Compound; Symmetry; Case; Functional; Remark; Result; expt.
LuNbS₄; C2/c; -; PBEsol; -; cell volume per atom 20.2 Å3/atom; -
HfO₂; Pca2₁; Sr-on-Hf substitution; r²SCAN; -; trap level E_t − E_v (0/−2) 0.35 eV; -
TaNS; C2/m; -; r²SCAN; -; cell volume per atom 19.5 Å3/atom; -
CrRhAu; P4/nmm; -; PBEsol; "not the ground state; doubtful"; "calculated density 13.92 g/cc; average nearest-neighbour interatomic distance 2.560 Å; lattice parameter a 2.693 Å; c 11.57 Å; average of the 12 shortest interatomic distances from the Cr site 2.643 Å"; -
Sr₂Cu₂ZnO₂Se₂; I4/mmm; -; r2SCAN + SOC; The undoped crystal's own electrons and holes change the coefficient by 10 μV/K or more up to 10¹⁸ per cm³ at 900 K, and the second set's often at heavier doping and lower temperature too. Those values hang on the gap, and on giving electrons and holes the same relaxation time. r2SCAN usually makes a gap too narrow. HSE06 gives these bands a gap of 1.86 eV; "intrinsic Seebeck coefficient at 600 K with DOS scattering -911 μV/K; intrinsic Seebeck coefficient at 900 K with DOS scattering -601 μV/K"; -
(Ta₂O₅)₀.₉(Sc₂O₃)₀.₁ glass; -; -; r2SCAN with HSE06's shift; a learned potential made the glass; "calculated Tauc optical gap 4.643 eV; refractive index n at λ = 633 nm 2.115"; -
K2AgMnCl6; C2/m; -; HSE06; -; "largest unsigned sphere-projected magnetic moment among manganese sites 4.16 μ_B; largest unsigned sphere-projected magnetic moment among silver sites 0.19 μ_B"; -
Ca₂CeCl₈; C2/m; -; r2SCAN+rVV10; -; "shortest Ce–Cl distance 2.57 Å; shortest Ca–Cl distance 2.66 Å"; -
Y₆C₂NS₃; C2/m; -; r²SCAN; -; "imaginary part of the interband dielectric function at 0.5 eV 1.0; imaginary part of the interband dielectric function at 0.75 eV 0.27; imaginary part of the interband dielectric function at 1 eV 0.13; imaginary part of the interband dielectric function at 1.25 eV 0.14; imaginary part of the interband dielectric function at 1.5 eV 0.71; imaginary part of the interband dielectric function at 2 eV 5.0"; -
Sc4AsTe3; P63/mmc; (10-10) surface; r²SCAN; on (10−10), next to Sc; "activation barrier E_a for H₂(ads) dissociation calculated with the r2SCAN functional 0.18 eV; E_TS for H₂ dissociation in r2SCAN -0.03 eV; r2SCAN energy of H₂ fragments coadsorbed on neighboring sites -0.40 eV"; -
Y2O3; C2/m; -; HISS; -; cell volume per atom 13.4 Å3/atom; Y2O3 (Ia-3): volume = 14.90 Å³/atom (295 K, diffraction)
C14H18Ag2I4N2; P-1; -; r2SCAN+rVV10 shifted to the HSE06 gap; -; "refractive index extrapolated to infinite wavelength 1.91; electronic part of the relative permittivity (ε_el) 3.66; n at 589 nm 2.00; long-wavelength birefringence 0.164; birefringence at 589 nm 0.198; absorption threshold for vertical transitions at α = 1 μm⁻¹ 2.74 eV"; -
Sc2Se2Te; Immm; (100) surface, 3.9 Å film; HSE06; -; calculated direct gap E_g,dir 2.182 eV; -
Y₂Ni₄Ge₃Sb; P-4m2; -; r²SCAN; -; "imaginary part of the interband dielectric function at 0.5 eV 53; imaginary part of the interband dielectric function at 0.75 eV 32; imaginary part of the interband dielectric function at 1 eV 24; imaginary part of the interband dielectric function at 1.25 eV 20; imaginary part of the interband dielectric function at 1.5 eV 16; imaginary part of the interband dielectric function at 2 eV 12"; -
NaB₃SeO₇; P2₁/c; -; HSE06; -; calculated E_gap 6.10 eV; -
Rb₃WCl₂F₆; P-3m1; -; r2SCAN+U shifted to the HSE06 gap; -; "calculated excess of the optical onset over the energy gap 1.11 eV; absorption threshold for vertical transitions at α = 10 μm⁻¹ 5.98 eV; direct absorption coefficient at 589 nm 0.00 per μm; photovoltaic efficiency limit of a 0.5 μm film from direct optical transitions 0.9 %"; -